How well do first-principles methods describe CdCr2S4 thiospinel?

Electronic dielectric constant: calculated: B3LYP 7.44; r2SCAN and HSE06 7.3; PBE+U 9.05; DFT-LDA 12.9; DFT (PBE) 10.2; HSEsol 7.53; DFT (PBEsol) 11; RPBE 9.76; HSE06 hybrid DFT 7.3; PBEsol+U 9.35; r2SCAN shifted to the HSE06 gap 7.52; r2SCAN with independent particles and HSE06's gap, on the r2SCAN structure 7.52; PBE0 7.18; revPBE 9.85 | expt.: 7.84 (spinel, 300 K); 7.6 (polycrystal, 295 K, far-infrared spectra); 7 (normal cubic spinel, single crystal, 300 K, far-infrared reflectivity fit)
Curie-Weiss temperature: calculated: r2SCAN meta-GGA 242 K | expt.: 156 K (spinel); 155 K (from the magnetic susceptibility, on a single crystal); 135 K (spinel)
Density: calculated: r2SCAN+rVV10 4.26 g/cm³; r2SCAN meta-GGA 4.21 g/cm³; DFT (PBE) 4.177 g/cm³; DFT (PBEsol) 4.369 g/cm³ | expt.: 4.259 g/cm³ (spinel, theoretical full density); 4.23 g/cm³ (spinel, experimental density); 4.26 g/cm³ (spinel, X-ray)
Debye temperature: calculated: r2SCAN meta-GGA 355 K; PET-OMat-S (machine-learned potential) 298.9 K; r2SCAN+rVV10 350.6 K; DFT (PBE) 342.6 K | expt.: 415 K (calorimetric, from heat capacity, 172-673 K)
Curie temperature: calculated: HSE06 fit to orders, Monte Carlo, by the fit to orders in HSE06 134 K; r2SCAN meta-GGA 129 K | expt.: 84 K